trigonal CdI (space group P3̄m1, #164) by r2SCAN+rVV10 -> electron effective mass m* 0.23 m_e
monoclinic Ti₂MoC₂ (space group C2/m, #12) by PBEsol+DMFT at 600 K with a fixed double counting, paramagnetic -> paramagnetic DMFT band gap 0.0 eV, DMFT quasiparticle mass enhancement m*/m_b 1.13, DMFT electronic specific heat coefficient per formula unit 7.7 mJ/(mol K²), largest equal-time local moment along one axis in DMFT 1.76 μ_B, maximum single-axis long-lived local moment of the paramagnetic phase from DMFT 0.15 μ_B
cubic Ra₂LuPuO₆ (space group Fm3̄m, #225) by DFT (r2SCAN) -> spacing between the uppermost valence band and the next one of like spin 0.01 eV
a-SiO₂/AuMn interface by DFT (r2SCAN) (remark: a learned potential made the glass) -> effective gate work function φ_m,eff 4.570 eV, metal work function after separation from the dielectric 4.757 eV, unrelaxed work of separation 0.178 J/m^2
PtAg2Au (space group R-3m) by DFT (r2SCAN) -> first-neighbor distance r(Ag–Ag) 2.84 angstrom, first-neighbor distance r(Au–Au) 2.84 angstrom, first-neighbor distance r(Pt–Pt) 2.84 angstrom
Ge3Cl8 (space group F-43c), at 4 GPa by r2SCAN+D3(BJ) -> volume 24.2 Å³/atom
Ba5Sb2P (space group C2/c) by r2SCAN+rVV10 -> density of states at the Fermi level 0.038 per eV per atom
trigonal Al₂WO₆ (space group P3̄1m, #162) by hybrid DFT (HSE06) -> calculated energy band gap 3.80 eV
monoclinic Pt₂SnSe₆ (space group C2/m, #12) by hybrid DFT (HSE06) -> ε_inf 11.7, refractive index n 3.42, birefringence δ 0.960, reflectance R (hν < E_g) 0.300, α_e 39.4 Å³ per formula unit
monoclinic Fe₅O₃F₇ (space group C2, #5) by hybrid DFT (HSE06) -> largest unsigned sphere-projected magnetic moment among iron sites 4.01 μ_B, largest unsigned sphere-projected magnetic moment among oxygen sites 0.27 μ_B
monoclinic V₅Ru₆Si (space group P2/m, #10) by DFT (r2SCAN) -> maximum sphere-projected spin moment 0.70 μ_B
tetragonal Sr₂CuO₂F₂ (space group I4/mmm, #139), at T = 600 K by DFT (r2SCAN) -> lattice component of thermal conductivity (κ_l) 3.5 W m-1 K-1, isotopically pure lattice thermal conductivity 3.5 W m-1 K-1, lattice thermal conductivity at a grain size of 100 nm 2.8 W m-1 K-1, lattice component of thermal diffusivity 1.3 mm²/s, constant-volume volumetric heat capacity ρc_v 2.80 MJ/(m³ K), heat-capacity-weighted anharmonic linewidth (% of frequency) 5.6
Hf2SnC MAX phase (space group P63/mmc) by DFT (r2SCAN) -> bare intraband plasma frequency ħω_p 5.27 eV, smallest eigenvalue of the unscreened plasma frequency tensor 3.88 eV, lowest plasmon energy 18.11 eV, absorptance averaged over the solar spectrum in the opaque limit 46 %, VLT (10 nm film) 28 %, hyperbolic spectral bandwidth Δ(ħω) 0.00 eV
rhombohedral MoPd₄ (space group R3̄m, #166) by SevenNet-0 (machine-learned potential) -> volume 15.4 Å³/atom
cubic Ca₃Ga₂Si₃O₁₂ (space group Ia3̄d, #230), at T = 300 K by DFT (r2SCAN) -> isotopically pure lattice thermal conductivity 8.0 W m-1 K-1, constant-volume volumetric heat capacity ρc_v 2.65 MJ/(m³ K), heat-capacity-weighted anharmonic linewidth (% of frequency) 1.1, cubic anharmonicity of the forces at classical thermal amplitudes as a percentage of the harmonic term 13
wurtzite GaN, C-for-Ga substitution complexed with a N monovacancy (CGa–VN) by hybrid DFT (HSE06) (remark: C_Ga–v_N can rearrange into a lower defect; shallow levels aren't counted) -> highest thermodynamically stable charge state 4 e, minimum stable charge 0 e
cubic Zn₄P₆N₁₂S (space group I4̄3m, #217), S on the N site (SN), in equilibrium with the host's decomposition products by r2SCAN with HSE06 band edges -> E_form at the VBM (q = +1) 0.11 eV, E_form at the VBM (q = 0) 4.82 eV, E_form at the VBM (q = -1) 8.45 eV
tetragonal Ru₄Al₃B₂ (space group P4/mmm, #123), neutral C interstitial defect (Cᵢ), cell size N_atoms = 36 by DFT (r2SCAN) -> electronic density of states near the Fermi level (within about 0.4 eV) 0.259 states/eV per atom
alpha-Sn (space group Fd-3m), -0.8% uniaxial strain along [001] by TM -> volume 34.3 Å³/atom [expt.: unstrained Sn (Fd-3m): volume = 34.19 Å³/atom (diffraction)]
monoclinic Ir₃Ni₃Ge₂Si₂ (space group Cm, #8) by DFT (r2SCAN) -> average Ir-site bond length (11 nearest neighbors) 2.643 angstrom
inverse spinel MgGa₂O₄ (1 1 0) (space group Imma, #74) by DFT (r2SCAN) -> surface energy 1.60 J/m^2
α-LiPrW₂O₈ by r2SCAN shifted to the HSE06 gap -> 589 nm refractive index along an indicatrix axis inclined at 44° to a 2.05, refractive index at 589 nm at 22° to the c axis 2.09, 589 nm refractive index along an indicatrix axis inclined at 47° to a 2.13
1T-SnS₂, +2.4% shear, axes [11̄00] and [112̄0] by rev-vdW-DF2 -> electron effective mass m* 0.39 m_e
orthorhombic Rh₅Sn (space group Cmmm, #65) by DFT (r2SCAN) -> density of states at the Fermi level 1.13 per eV per atom